Simulation summary

InGaP2 (P3m1), -1.5% uniaxial strain along [1-100] / PET-OMAD-S (machine-learned potential) / atomic volume: 22.6 A^3/atom
Fe2AuC (C2/m) / PET-OMat-S (machine-learned potential) / atomic volume: 11.6 A^3/atom
Ti3GeC (Pnma, #62) / r2SCAN / atomic volume: 13.8 A^3/atom
Sb5Se (Imm2, #44) / r2SCAN+rVV10 / atomic volume: 29.0 A^3/atom
NaMg2InSe3S (Cm) / PET-OMAD-S (machine-learned potential) / atomic volume: 27.1 A^3/atom
Sn3SiO8 (P-4m2), at 2.5 GPa / rigid-ion Morse (force field) / atomic volume: 12.1 A^3/atom
AgGaS2 (R-3m) / r2SCAN / atomic volume: 17.7 A^3/atom [expt.: AgGaS2 (I-42d): volume = 21.15 Å³/atom (diffraction)]
Pd3RuP5 (Pc, #7) / r2SCAN+rVV10 / atomic volume: 15.6 A^3/atom
RbSr2AsI2 (P63/mmc) / r2SCAN / atomic volume: 39.8 A^3/atom
Fe4Th3CeSi4 (P4mm, #99) / r2SCAN / atomic volume: 19.1 A^3/atom
InHg2AgSe2S2 (Fmm2, #42) / LDA / atomic volume: 25.6 A^3/atom
BiCaKBr6 (P-31c, #163) / r2SCAN+rVV10 / atomic volume: 36.1 A^3/atom
Rb2SeCl6 (Fm-3m, #225) / HSEsol / atomic volume: 27.4 A^3/atom [expt.: volume = 27.59 Å³/atom (diffraction)]
RbIO3 (rubidium iodate) (R3m, #160) / PBEsol / atomic volume: 18.0 A^3/atom [expt.: RbIO3 (Pm-3m): volume = 18.47 Å³/atom (diffraction)]
CaCu2GaAl (Imm2) / r2SCAN / atomic volume: 17.5 A^3/atom
TaLaBa2O6 (R-3, #148), -0.75% uniaxial strain along [1-100] / MACE-MPA-0 (machine-learned potential) / atomic volume: 16.6 A^3/atom